What is the first ionization energy of thallium? It is 589 kJ/mol. For uranium, the first ionization energy is 598 kJ/mol. The first ionization energy of the neptunium atom is 605 kJ/mol. The first ionization energy of silicon is 787 kJ/mol. The first ionization energy of oxygen is 1314 kJ/mol. The first ionization energy of helium is 2372 kJ/mol. Tables give the first ionization energy of bismuth as 703 kJ/mol. The first ionization energy of the bromine atom is 1140 kJ/mol. Tables give the first ionization energy of terbium as 566 kJ/mol. Chromium has a first ionization energy of 653 kJ/mol.